Within hybrid DFT (HSE06), C₁₇H₁₅BrO₂S [P-1] is found to have a calculated band gap of 3.5 eV.
ScMgAuGa [F-43m] was studied in DFT (r2SCAN), where its real part of the dielectric constant at a wavelength of 633 nm equals -1.2 and its imaginary part of the relative permittivity at 633 nm equals 14.
TaVO₅ [Pnma] was studied in DFT (r2SCAN), where its electronic band gap at the r2SCAN level without SOC equals 2.56 eV.
The (001) surface of Ti3Rh [Cmcm] (8.8 Å film) was studied in DFT (r2SCAN), where its average DOS within approximately ±0.2 eV of the Fermi level equals 1.135 states/eV per atom.
Within DFT (r2SCAN), Hf₆Co₂N [P2₁/c] is found to have a ħω_p of 1.59 eV, an rms band velocity at the Fermi level of 1.44 ×10⁵ m/s, a bulk resistivity × electron mean free path of 30.4 ×10⁻¹⁶ Ω m², a lowest plasma frequency ωp of 1.26 eV, a maximum plasma frequency of 1.91 eV and a ρ0λ along the best axis of 21.4 ×10⁻¹⁶ Ω m².
Within hybrid DFT (HSE06), ZrNbCSi [P-3m1] is found to have a calculated band gap of 0.0 eV.
CsGaGeBrCl₅ [P1] (using the RbGaGeBrCl₅ cell parameters) was studied in HSE12s, where its calculated band gap equals 4.0 eV.
Nd2AuP3 [Pnma] was studied in DFT (r2SCAN), where its K0 equals 79 GPa.
Within HSE06 + spin-orbit coupling, holes in Mg4Te3Se [R3m] is found to have a peak τ-scaled power factor σS²/τ at room temperature under the constraint abs(S) ≥ 100 μV K⁻¹ of 3.2 ×10¹⁰ W/(m K² s) and a peak τ-scaled power factor σS²/τ at 600 K under the constraint abs(S) ≥ 100 μV K⁻¹ of 13 ×10¹⁰ W/(m K² s).
Cu₃GeSe₃S [Cm] was studied in DFT (r2SCAN), where its interband contribution to ε2 at 0.5 eV equals 21, its interband contribution to ε2 at 0.75 eV equals 7.4, its interband contribution to ε2 at 1 eV equals 3.4, its interband contribution to ε2 at 1.25 eV equals 1.8, its interband contribution to ε2 at 1.5 eV equals 1.9 and its interband contribution to ε2 at 2 eV equals 5.3.
NaBr(100)/CsPbF₃(100) was studied in r²SCAN+rVV10, where its work of separation equals 0.366 J/m2, its smallest cross-interface atomic separation equals 2.24 Å and its interface dipole Δ equals 1.79 eV.
Within DFT (r2SCAN), Mg₃AgIn₂ [P4/mmm] is found to have an elastic modulus c11 of 64.8 GPa, an elastic modulus c12 of 42.4 GPa, an elastic modulus c13 of 51.0 GPa, an elastic modulus c33 of 53.3 GPa, an elastic modulus c44 of 15.9 GPa and an elastic modulus c66 of 26.2 GPa.
ZrIr₂Pd [P4/mmm] was studied in vdW-DF-cx, where its elastic modulus C13 equals 202.8 GPa, its elastic modulus C33 equals 364.2 GPa, its elastic modulus C44 equals 168.3 GPa, its Poisson's ratio (Hill) equals 0.280, its aggregate compressional wave velocity VP equals 5.288 km s⁻¹ and its transverse acoustic velocity vT in polycrystalline form equals 2.921 km s⁻¹.
Within DFT (PBEsol), Ba₂SrPbPt₂O₆ [Cm] is found to have a lowest q = 0 optical phonon frequency ν_opt (minus sign if imaginary) of 33.66 1/cm.
Neutral Au on the Pd site (AuPd) in MgPd₂Au₅ [Pbam] (32-atom cell, μi = μi(pure element)) was studied in r²SCAN+D3(BJ), where its defect formation enthalpy ΔHf equals 0.4 eV.
Within r²SCAN+U, CrCmO₄ [I4₁22] is found to have a M_tot of 8 μB per formula unit and a saturation magnetization of 1.11 T.
Ca₆Ni₂Cu [Immm] was studied in DFT (r2SCAN), where its smallest nickel–nickel separation d_min equals 2.28 Å, its minimum Ca–Ni interatomic distance equals 2.87 Å and its minimum Ca–Cu interatomic distance equals 3.00 Å.
Within r²SCAN+rVV10, BaAgSb [I4₁md] is found to have a mh (∥ ab) of 0.44 m₀ and a mh* (∥ c) of 1.2 m₀.
Electron transport in Y₃InO₆ [R-3] was studied in HSE06 + spin-orbit coupling, where its peak τ-scaled power factor σS²/τ at room temperature equals 2.8 ×10¹⁰ W/(m K² s), its peak τ-scaled power factor σS²/τ at 600 K equals 7.6 ×10¹⁰ W/(m K² s) and its peak τ-scaled power factor σS²/τ at 900 K equals 13 ×10¹⁰ W/(m K² s).
Within DFT (r2SCAN), the (10-1) surface of Ag₂CO₃ [P2₁/m] (terminated by 2 O, with C beneath) is found to have an occupied surface-state energy referenced to the valence band top of 0.23 eV and a mean in-plane tensile surface stress of 0.5 N/m.
Mg₆CBi₂ [Fm-3m] was studied in DFT (r2SCAN), where its K0 equals 52 GPa.
EuAuSb [P63/mmc] was studied in r²SCAN0, where its Debye temperature equals 213 K.
La₃Ni₂Sn₃ [Cmcm] was studied in DFT (r2SCAN), where its density of states at the Fermi level equals 0.42 per eV per atom.
Within DFT (r2SCAN), FeAl [Imma] is found to have a logarithmic volume derivative of the magnetic moment of 0.86 and an inverse volume compressibility of 138 GPa. Experimentally, FeAl (Pm-3m) has a bulk modulus of 152 GPa.